beta-GaS (space group P63/mmc) by r2SCAN0 -> computed band-gap energy 3.39 eV [observed: band gap 2.53 eV (beta polytype, hexagonal, 300 K, photomodulated reflectance)]
Sc2Rh4ZnGa (space group P4/mmm) by hybrid DFT (HSE06) -> computed band-gap energy 0.00 eV